Formula & Space group & Case & Method & Result & experiment \\
\hline
rhombohedral YBiTe$_3$ & R3m, rhombohedral & start: r²SCAN & G₀W₀@r²SCAN & minimum direct G0W0 band gap (r2SCAN starting point) 1.51 eV; direct QP gap minus fundamental QP gap (G_0W_0 from r2SCAN) 0.00 eV & - \\
monoclinic yttrium niobate & P2/c, monoclinic & - & DFT-LDA & harmonic mean of the directional hole effective masses 1.732 m_0 & - \\
trigonal calcium chloride & P$\bar{3}$m1, trigonal & - & r²SCAN+rVV10 & cell volume per atom 27.6 Å3/atom & CaCl2 (Pnnm): volume 28.09 Å³/atom (diffraction) \\
tetragonal Li$_4$HgS$_3$ & P4/mmm, tetragonal & - & r2SCAN meta-GGA & ρ 3.12 g/cm³; formation energy with respect to competing phases 30 meV/atom; cohesive energy E$_c$ 3.12 eV per atom & - \\
hexagonal close-packed zinc & - & under 4 GPa pressure & r2SCAN meta-GGA & frequency of the lowest Γ-point optical mode (negative values denote imaginary frequencies) 80.03 cm^-1 & - \\
tetragonal Zr$_2$Si$_2$AsTe & I4/mmm, tetragonal & - & r2SCAN meta-GGA & net magnetic moment μ 0.00 μB per atom & - \\
tetragonal Nb$_4$NiGe & P4/mcc, tetragonal & - & r2SCAN meta-GGA & root-mean-square band velocity at E$_F$ 2.05 10⁵ m/s & - \\
orthorhombic Ti$_3$Sn & - & - & r2SCAN meta-GGA & cell volume per atom 18.0 Å3/atom & - \\